Formula & Symmetry & Case & Theory & Remark & Result & measured \\
\hline
Ga$_{2}$AgLiTe$_{4}$ & I$\bar{4}$ & uniaxial strain ε = +3.6% along [110] & hybrid DFT (HSE06) & - & computed smallest direct gap 1.847 eV; energy relative to the unstrained cell 4.760 meV/atom; uniaxial stress, positive in tension 1.369 GPa & - \\
Pd$_{3}$K$_{2}$Te$_{4}$(001) slab & Fmmm & 6.7 Å thin film & hybrid DFT (HSE06) & - & computed smallest direct gap 1.529 eV & - \\
C$_{10}$H$_{10}$F$_{6}$IN$_{2}$P & C2/m & - & RS-DDH & - & computed smallest direct gap 6.521 eV & - \\
tetragonal scheelite VBiO$_{4}$ & - & - & evGW0@r²SCAN & - & computed smallest direct gap 3.858 eV & - \\
ordered Ba$_{0.5}$Ca$_{0.5}$Te & R$\bar{3}$m & - & hybrid DFT (HSE06) & - & computed smallest direct gap 2.987 eV & - \\
TaSr$_{3}$N$_{3}$ & Cmcm & keeping the Ca$_{3}$TaN$_{3}$ lattice & HSE12s & - & computed smallest direct gap 1.974 eV & - \\
Cd2Zn3S2Se3 & R3m & - & HISS & - & computed smallest direct gap 2.155 eV & - \\
Al$_{2}$O$_{3}$ & P6$_{3}$/mmc & P = 12 GPa & DD-r²SCANH & - & computed smallest direct gap 8.536 eV & Al2O3 (sapphire, R-3c) at ambient pressure: band gap 9.0 eV (300 K) \\
ZnMg$_{2}$O$_{3}$ & P$\bar{6}$m2 & biaxially strained by +1% in the (0001) plane & M06 & - & computed smallest direct gap 4.944 eV & - \\
TiGeO$_{4}$ & C222$_{1}$ & - & hybrid DFT (HSE06) & - & computed smallest direct gap 6.191 eV & - \\
Al$_{4}$N$_{2}$PAs(11$\bar{2}$0) slab & P3m1 & 7.0 Å thin film & hybrid DFT (HSE06) & - & computed smallest direct gap 2.239 eV & - \\
SnPb$_{2}$CaTe$_{3}$S & Pm & - & mTASK & - & computed smallest direct gap 1.448 eV & - \\
Ba2MgSb2 & Cmc21 & - & DD-r²SCANH & - & computed smallest direct gap 1.792 eV & - \\
MgCdS2 & R3m & at 1.5 GPa & HSE12 & - & computed smallest direct gap 3.366 eV & - \\
ZrNiO$_{3}$ & R$\bar{3}$ & - & vdW-DF-cx & - & computed smallest direct gap 1.253 eV & - \\
ordered Ba$_{0.5}$Sr$_{0.5}$AlF$_{5}$ & C2 & - & sX-LDA & - & computed smallest direct gap 9.174 eV & - \\
SrHfO3 & P63/mmc & - & DFT-PBEsol & - & computed smallest direct gap 3.666 eV & SrHfO3 (Pnma): band gap 6.1 eV (film, spectroscopic ellipsometry) \\
BiScO$_{4}$ & Cmmm & P = 2 GPa & DFT (LDA) & - & computed smallest direct gap 0.491 eV & - \\
BiAsSb2S3Te3 & Pm & - & HSE06+D3(BJ) & - & computed smallest direct gap 0.367 eV; median energy of the optical transitions 2.552 eV & - \\
ordered Ga$_{0.5}$Al$_{0.5}$P$_{0.625}$As$_{0.375}$ & Pmm2 & P = 2 GPa & hybrid DFT (HSE06) & - & computed smallest direct gap 2.171 eV; median energy of the optical transitions 5.343 eV & - \\
PbBeMgGeAs$_{4}$ & C2 & - & rev-vdW-DF2 & doubtful: the gap is so narrow that the bands may be crossed or inverted & computed smallest direct gap 0.132 eV & - \\
Cl & Cmce & at 1.5 GPa & TASK & - & computed smallest direct gap 3.374 eV & - \\
AlCdCuS$_{3}$ & Cm & biaxially strained by +1% in the (001) plane & DSH & - & computed smallest direct gap 2.656 eV & - \\
GaBiSeO$_{6}$ & P312 & - & RS-DDH & - & computed smallest direct gap 3.381 eV & - \\